Q: What does revTPSS give for SrCoAl4 (Pmma)?
A: The magnetic moment per atom is 0.00 μB/atom.

Task: estimate the HSE06 result for Ba4HfO6 (R-3c).
Answer: theoretical smallest direct gap 4.51 eV

Q: What does r2SCAN+rVV10 give for Sr2Au2Sn (Immm)?
A: The Drude plasma frequency for E ∥ a is 3.99 eV, the b-axis plasma frequency is 4.55 eV, the c-axis plasma frequency is 1.87 eV and the largest plasma energy ħω_p along any direction is 4.55 eV.

Q: What does r2SCAN give for MnIr7 (Fm-3m)?
A: The plasma energy ħω_p is 6.91 eV, the square root of the mean-square Fermi velocity is 5.77 ×10⁵ m/s and the resistivity–mean free path product (ρλ) is 6.53 ×10⁻¹⁶ Ω m².

Q: What does r2SCAN+rVV10 give for amorphous Si55H37N8 at 1.890 g/cm³ (remark: a learned potential made the glass; this method failed its lab check; its conductivities tend to be low)?
A: The k_AF (T = 100 K) is 0.296 W m⁻¹ K⁻¹, the k_AF (T = 150 K) is 0.375 W m⁻¹ K⁻¹, the k_AF (T = 200 K) is 0.423 W m⁻¹ K⁻¹, the k_AF (T = 250 K) is 0.454 W m⁻¹ K⁻¹, the k_AF (T = 400 K) is 0.497 W m⁻¹ K⁻¹ and the k_AF (T = 500 K) is 0.510 W m⁻¹ K⁻¹.

Task: estimate the r2SCAN+SOC result for orthorhombic Ca2Sn (remark: The undoped crystal's own electrons and holes change the coefficient by 10 μV/K or more up to 10¹⁹ per cm³ at 600 K and up to 10²⁰ at 900 K, and the second set's often at heavier doping and lower temperature too. Those values, of which some even have their sign reversed, hang on the gap, and on giving electrons and holes the same relaxation time. r2SCAN usually makes a gap too narrow. HSE06 gives these bands a gap of 0.37 eV).
Answer: undoped electrical conductivity over relaxation time at 300 K 0.0049 ×10¹⁸ per Ω m s, undoped electrical conductivity over relaxation time at 600 K 0.26 ×10¹⁸ per Ω m s and undoped electrical conductivity over relaxation time at 900 K 1.3 ×10¹⁸ per Ω m s

Task: estimate the PBEsol result for LaPt4Si (Cmmm).
Answer: R(589 nm) 61.20 %, 589 nm refractive index 2.530, extinction coefficient κ (λ = 589 nm) 3.691, extinction coefficient κ (λ = 193 nm) 1.622 and lowest zone-centre optic mode frequency (negative when imaginary) 50.79 cm⁻¹

Task: estimate the r2SCAN+rVV10 result for a cubic GaP(110)/orthorhombic TlI(001) stack.
Answer: interfacial work of separation 0.50 J/m2, minimum atom–atom distance between film and substrate 2.70 Å and interfacial dipole 0.86 eV

Q: What does r2SCAN give for SrTiAsF (P4/nmm)?
A: The volume-normalised absorption cross-section of a small spherical particle in water over 400–700 nm is 13 μm²/μm³ and the volume-normalised absorption cross-section of a small spherical particle in water over 700–1350 nm is 3.8 μm²/μm³.

Task: estimate the r2SCAN+U result for Na2SrCoO4 (I-4).
Answer: separation of the two highest valence bands in the VBM spin channel 0.00 eV

Q: What does r2SCAN+U+rVV10 give for KMgCrBr6 (P-31c)?
A: The electron density-of-states effective mass is 14 m_e, the conduction-band effective DOS at 300 K is 1.4e+21 per cm³, the gap to the next-higher conduction band in the same spin channel is 0.00 eV, the ΔE from CBM to opposite-spin CBM is 1.54 eV, the hole effective mass is 9.2 m_e and the m*_DOS,h is 9.2 m_e.

Task: estimate the r2SCAN+rVV10 result for CsEu2Cl6 (P-31m).
Answer: E_f -2.59 eV/atom

Q: What does r2SCAN give for V2Re2C (P-3m1)?
A: The V/N is 12.2 Å3/atom.

Task: estimate the r2SCAN+rVV10 result for Co3In2P4 (Pm) (remark: the magnetic order is undecided).
Answer: magnetic moment per atom 0.04 μB/atom

Q: What does r2SCAN give for Y2FeB10 (Pbam) (remark: metallic, and in good metals electrons carry most of the heat)?
A: The ratio of bulk to shear moduli (K/G) is 1.50, the longitudinal sound velocity v_L is 8.93 km s⁻¹, the speed of sound (transverse waves) is 5.31 km s⁻¹, the v_m is 5.88 km s⁻¹, the Debye temperature θ_D is 817 K and the minimum lattice thermal conductivity κ_min is 2.4 W m⁻¹ K⁻¹.

Task: estimate the PBEsol result for xenotime-type GdAsO4.
Answer: E_f -2.42 eV/atom

Q: What does r2SCAN+rVV10 give for Cs2Zr7CCl18 (R-3)?
A: The electron density-of-states effective mass is 7.3 m_e, the conduction-band effective DOS at 300 K is 5e+20 per cm³, the gap to the next-higher conduction band in the same spin channel is 0.20 eV, the hole effective mass is 17 m_e, the m*_DOS,h is 7.6 m_e and the N_V (300 K) is 5.3e+20 per cm³.

Task: estimate the r2SCAN+U result for Ba2TiNbO6 (Fm-3m).
Answer: magnetization 0.048 T and spin polarisation at the Fermi level 12 %

Task: estimate the r2SCAN result for MgCd3Se4 (C2/m) (under uniaxial strain of +2% in the [100] direction).
Answer: E(ε) − E(0) 2.326 meV per atom and tension-positive uniaxial stress 1.786 GPa

Q: What does PBEsol give for Al2Pt (Cmc21)?
A: The V/N is 15.6 Å3/atom.
In experiments on Al2Pt (Fm-3m), the volume is 17.20 Å³/atom (diffraction).

Q: What does r2SCAN give for CrCo5 (C2/m)?
A: The Cr local moment is -2.76 Bohr magnetons.

Q: What does r2SCAN give for Nd2Ti2O5S2 (I4/mmm) (remark: 4f levels left out)?
A: The energy above hull (E_hull) is 0.0 meV per atom and the mass density is 5.09 g/cm3.

Q: What does r2SCAN with HSE06 band edges give for a missing oxygen atom in Lu(SeO3)F (P2_1/m) (Wyckoff site 2e at 0.08, 0.25, 0.47, growth conditions giving the lowest defect formation energy) (remark: further charges may be stable)?
A: The energy of defect formation with the Fermi level at the gap centre is 1.68 eV.

Q: What does r2SCAN+rVV10 give for FeInUSe3 (Cmcm)?
A: The magnetic moment per atom is 0.17 μB/atom.